First-principles data

Task: estimate the r2SCAN meta-GGA result for hexagonal Cr₃Ta₂Si(101̄3) (space group P6₃/mmc) (no spin).
Answer: surface energy per unit area 3.39 J/m2

Task: estimate the r2SCAN+rVV10 with HSE06 band edges result for R3m GeTe(11-20) on F-43m ZnTe(110).
Answer: CBO (GeTe − ZnTe) -0.743 eV

Q: What does r2SCAN+rVV10 give for cubic Nd₃Se₄ (space group I4̄3d)?
A: The ε_2 at 3 eV excluding the intraband (Drude) term is 6.1 and the ε_2 at 5 eV excluding the intraband (Drude) term is 10.

Q: What does r2SCAN meta-GGA give for hexagonal Mn₂Te₃ (space group P6₃/mcm)?
A: The computed E_gap is 0.00 eV.

Task: estimate the HSE06 + spin-orbit coupling result for electrons in rhombohedral GaScZnO₄ (space group R3m).
Answer: maximum PF/τ at 300 K 2.5 ×10¹⁰ W/(m K² s), maximum PF/τ at 600 K 6.8 ×10¹⁰ W/(m K² s) and maximum PF/τ at 900 K 12 ×10¹⁰ W/(m K² s)

Task: estimate the r2SCAN+rVV10 result for monoclinic SnOS (space group C2/c).
Answer: E_f -1.05 eV/atom

Task: estimate the r2SCAN+rVV10 with HSE06 band edges result for SnSe2 on PtTeS (remark: this method failed a lab check: barrier for holes).
Answer: VBO (PtTeS − SnSe₂) 0.116 eV

Task: estimate the r2SCAN meta-GGA result for trigonal CoAl₅B₆O₁₈ (space group P321).
Answer: volume 7.9 Å^3/atom

Q: What does r2SCAN meta-GGA give for monoclinic ReCs₂F₇ (space group C2/c)?
A: The E_hull is 10 meV atom⁻¹, the cohesion energy is 4.26 eV/atom, the ρ is 5.25 g/cc and the spin-orbit-corrected formation energy per atom is -2.750 eV/atom.

Task: estimate the r2SCAN meta-GGA result for Ba2CdTe3 (space group Pnma).
Answer: E_f -1.59 eV/atom

Q: What does r2SCAN+rVV10 give for 1L-ZrNCl/Cu(110)?
A: The ideal work of separation (unrelaxed) is 0.501 J/m2, the sheet-to-surface distance is 2.466 Å and the work function Φ of the contact is 4.475 eV.

Q: What does HSE06 hybrid DFT give for antiperovskite Ca3PbO (space group Pm-3m)?
A: The computed E_gap is 0.41 eV.

Task: estimate the GGA-PBEsol result for tetragonal HgLiRbSe₂ (space group I4̄m2).
Answer: elastic modulus C33 37.08 GPa, elastic modulus C44 9.03 GPa, Poisson's ratio from the Hill-averaged bulk and shear moduli 0.280, isotropic aggregate V_P 2.705 km s⁻¹, S-wave velocity of the polycrystalline material 1.496 km s⁻¹ and Debye temperature from elastic constants 167.2 K

Task: estimate the r2SCAN meta-GGA result for orthorhombic Rh₅Zr₆Mg (space group Immm).
Answer: ε_2 at 0.5 eV excluding the intraband (Drude) term 123, ε_2 at 0.75 eV excluding the intraband (Drude) term 66, ε_2 at 1 eV excluding the intraband (Drude) term 42, ε_2 at 1.25 eV excluding the intraband (Drude) term 31, ε_2 at 1.5 eV excluding the intraband (Drude) term 22 and ε_2 at 2 eV excluding the intraband (Drude) term 16

Q: What does r2SCAN+rVV10 give for chalcopyrite AgAlTe₂(101) covered by chalcopyrite ZnSnSb₂(101), fit 2 (remark: this method missed its lab check)?
A: The CBO (ZnSnSb₂ − AgAlTe₂) is -1.07 eV.

Q: What does HSE06 + spin-orbit coupling give for holes in cubic ZrHfSr₂O₆ (space group Fm3̄m)?
A: The S at carrier concentration 1e+18 cm⁻³ and T = 300 K is 724 uV/K, the S at carrier concentration 1e+19 cm⁻³ and T = 300 K is 526 uV/K, the S at carrier concentration 1e+20 cm⁻³ and T = 300 K is 330 uV/K and the S at carrier concentration 1e+21 cm⁻³ and T = 300 K is 150 uV/K.

Task: estimate the r2SCAN shifted to the HSE06 gap result for Cu15Nb2V3S20 (space group P-42m).
Answer: ordinary-ray index of refraction at a wavelength of 589 nm 2.91 and refractive index n_c at 589 nm 2.90

Q: What does r2SCAN+rVV10 give for Rb2Ca2SbP (space group P4mm)?
A: The number of electrons in occupied 4p states per Rb atom is 6.0, the VBM-referenced center of mass of the occupied Rb 4p partial DOS is -11.63 eV, the number of electrons in occupied 5s states per Sb atom is 1.8, the VBM-referenced center of mass of the occupied Sb 5s partial DOS is -7.41 eV, the number of electrons in occupied 5p states per Sb atom is 4.9 and the VBM-referenced center of mass of the occupied Sb 5p partial DOS is -0.46 eV.

Task: estimate the r2SCAN+rVV10 shifted to the HSE06 gap result for SnGe2Br6 (space group P-3m1).
Answer: ordinary-ray index of refraction at a wavelength of 589 nm 2.58 and refractive index n_c at 589 nm 2.49

Q: What does r2SCAN meta-GGA give for Ti2MnRh5 (space group Pbam)?
A: The magnetization M is 0.00 μB per atom.

Task: estimate the r2SCAN+U result for tetragonal Ni₃CuK₄F₁₂ (space group I4/mmm).
Answer: computed E_gap 2.13 eV

Task: estimate the r2SCAN meta-GGA result for rhombohedral SnGaAu₄Mg₂ (space group R3̄m) (remark: elastically unstable).
Answer: ρ 11.6 g/cc

Task: estimate the r2SCAN meta-GGA result for orthorhombic MoP₂ (space group Cmc2₁).
Answer: lowest zone-center optical phonon frequency (negative if imaginary) 216.7 1/cm

Task: estimate the r2SCAN+rVV10 result for rhombohedral AlCuP₂S₆ (space group R3).
Answer: shear elastic modulus 23.0 GPa, E 57.2 GPa, Poisson's ratio 0.25, ρ 2.90 g/cc, inverse volume compressibility 27.7 GPa and universal anisotropy index A^U 7.0

Q: What does r2SCAN+rVV10 with HSE06 band edges give for the hexagonal VP(101̄0)/orthorhombic MgSiN₂(100) contact (remark: this method failed a lab check: a barrier's change between two metals on one substrate)?
A: The n-type SBH is 3.18 eV and the p-type SBH is 2.41 eV.

Task: estimate the r2SCAN+rVV10 result for tetragonal CoPt(001) grown on cubic SrTiO₃(100) (remark: this method failed a lab check: work of separation).
Answer: ideal work of separation 2.90 J/m2

Experimentally, undoped InSe (γ, R3m) has a band gap of 1.25 eV (single crystal, 298 K, PL peak energy, exfoliated multilayer flake about 20 nm thick, photoluminescence).
Q: What does HSE12 give for a rhenium-for-indium substitution (site 2 of 2) in gamma-InSe (space group R3m) (1 in 14)?
A: The computed width of the largest electronic gap close to E_F is 1.415 eV and the computed energy of the lowest unoccupied state relative to the highest occupied state is 1.415 eV.

Task: estimate the r2SCAN meta-GGA result for La7Sn3N2 (space group Cmmm).
Answer: ε_2 at 3 eV excluding the intraband (Drude) term 11 and ε_2 at 5 eV excluding the intraband (Drude) term 7.8

Measurements on Mn7LaO12 (monoclinic quadruple perovskite I2/m, C2/m) at ambient pressure find an ordered moment of 3.86 μB (for Mn, 1.5 K, neutron powder diffraction).
Q: What does r2SCAN meta-GGA give for cubic Mn₇LaO₁₂ (at 4 GPa)?
A: The mean density of states in a window of roughly ±0.4 eV centred on E_F is 0.156 states/eV per atom, the electron spin polarization in an energy window around E_F is 99.66 % and the maximum spin magnetic moment on a single atom is 3.896 μB.

Q: What does GGA-PBEsol give for tetragonal Cd₂CuTi₂Zr (space group I4/mmm)?
A: The computed E_gap is 0.00 eV.

Task: estimate the r2SCAN meta-GGA result for rhombohedral Ca₂AsI (space group R3̄m).
Answer: computed E_gap 1.88 eV

Task: estimate the r2SCAN meta-GGA result for monoclinic SnIn₂Pd₃Cu₃Sb (space group Pm) (+1.5% biaxial strain in the (001) plane).
Answer: volume 18.2 Å^3/atom